α-mercury(II) sulfide
functional: DD-r²SCANH
calculated smallest direct gap: 2.389 eV
experimental value: band gap = 2.0 eV (α (cinnabar, hexagonal))

monoclinic Ca5MgTe5S in Cm, -1.5% (100) biaxial strain
functional: HSE12
calculated smallest direct gap: 3.165 eV

Cd7ZnTe8 in P3m1
functional: DD-RSH-CAM
calculated smallest direct gap: 1.839 eV

chalcopyrite MgSiAs2 in I-42d
functional: hybrid DFT (HSE06)
calculated smallest direct gap: 1.842 eV
experimental value: optical gap = 1.83 eV (at an unstated temperature)

Cu3As in Pm-3m
functional: hybrid DFT (HSE06)
calculated smallest direct gap: 1.716 eV

wurtzite-stannite Cu2HgGeS4 in Pmn21, +2.25% (010) biaxial strain
functional: BEEF-vdW
remark: doubtful: the gap is so narrow that the bands may be crossed or inverted
calculated smallest direct gap: 0.132 eV
experimental value: unstrained Cu2HgGeS4 (high-temperature orthorhombic, Pmn21): band gap = 1.6 eV

tetragonal GeTiO3 in P4mm
functional: HSEsol
calculated smallest direct gap: 4.021 eV
hole mass (harmonic mean over directions): 0.653 m_e

ZrSe2I2 in C2/m
functional: DD-r²SCANH
calculated smallest direct gap: 2.381 eV

rhombohedral GaAl4Sb3As2 in R3m
functional: evGW0@r²SCAN
calculated smallest direct gap: 1.012 eV

orthorhombic dipotassium peroxide (KO) in Cmce, -0.75% strain applied along the [100] axis
functional: B1WC
calculated smallest direct gap: 3.942 eV

orthorhombic elemental chlorine (Cl) in Cmce, +0.75% strain applied along the [100] axis
functional: QSGW
calculated smallest direct gap: 7.538 eV

orthorhombic Ca3VN3 in Cmcm
functional: evGW0@r²SCAN
calculated smallest direct gap: 1.414 eV

WSeTe in Pm
functional: DD-RSH-CAM
calculated smallest direct gap: 1.648 eV

2H delafossite YCuO2, ε_biax = +2.4% in the (10-10) plane, all other strains zero
functional: optB88-vdW
calculated smallest direct gap: 2.592 eV

Al2PAs in P-4m2, at 4 GPa
functional: HSE12s
calculated smallest direct gap: 2.033 eV

wurtzite InSb in P63mc
functional: HSE12s
calculated smallest direct gap: 0.339 eV
experimental value: InSb (zincblende, F-43m): band gap = 0.17 eV (300 K)

Sr2CaBr6 in C2/m, +1.5% uniaxial strain along [001]
functional: r²SCAN0
calculated smallest direct gap: 6.510 eV

Cd3ZnS3Te in P3m1, at 4 GPa
functional: r²SCAN0
calculated smallest direct gap: 1.622 eV

chalcopyrite AISe, -4.5% strain applied along the [110] axis
functional: HSE03
calculated smallest direct gap: 0.790 eV
experimental value: unstrained AgInSe2 (I-42d): band gap = 1.18 eV

monoclinic Rb8SeSTe2 in P2/m
functional: DFT (r2SCAN)
calculated smallest direct gap: 2.156 eV

CaCd2Zn2Te5 in R3m
functional: hybrid DFT (HSE06)
calculated smallest direct gap: 1.570 eV

Al5Ga3N8 in C222, -0.75% uniaxial strain along [100]
functional: TASK
calculated smallest direct gap: 3.887 eV

trigonal Cd3MgS3Te in P3m1, under an applied pressure of 4 GPa
functional: TPSSh
calculated smallest direct gap: 1.030 eV

orthorhombic MgSe2 in Pnnm
functional: HISS+SOC
calculated smallest direct gap: 2.677 eV